| composition | conventional cell volume, lab-measured |
|---|---|
| Li (fcc, Fm-3m, 4 atoms per cell, 78 K) | 85.42 Å³, or 21.35 Å³ per atom |
| CuAsS (Pnma, Z = 4, diffraction) | 232.5 Å³, or 19.37 Å³ per atom |
| PrPdTl (Fe2P type, P-62m, Z = 3) | 209.4 Å³, or 23.27 Å³ per atom |
| FeCuO2 (P63/mmc, Z = 2, diffraction) | 91.33 Å³, or 11.42 Å³ per atom |
| C3H7O2NS (P212121, Z = 4, 30 K, diffraction) | 526.4 Å³, or 9.40 Å³ per atom |
| Ba2ScReO6 (Fm-3m, 40 atoms per cell, 18 K, time-of-flight neutron powder diffraction) | 541.5 Å³, or 13.54 Å³ per atom |
| LaNiIn4 (Cmcm, 24 atoms per cell, X-ray diffraction) | 546.8 Å³, or 22.78 Å³ per atom |
| PrCo2Ge2 (I4/mmm, 10 atoms per cell, powder X-ray diffraction) | 167 Å³, or 16.70 Å³ per atom |
| K2Sn(OH)6 (J1_2 type, R-3, hexagonal axes, Z = 3) | 471.9 Å³, or 10.49 Å³ per atom |
| Sm2Zr2O7 (pyrochlore, Fd-3m, 88 atoms per cell) | 1189 Å³, or 13.51 Å³ per atom |
| YSiNO2 (Cmcm, Z = 12, diffraction) | 777 Å³, or 12.95 Å³ per atom |
| Ba2FeBiS5 (Pnma, 36 atoms per cell, 293 K, diffraction) | 954.7 Å³, or 26.52 Å³ per atom |